The electron affinity of aluminum (Al) is 0.43 eV. What is the electron affinity of silicon (Si)? It is 1.39 eV.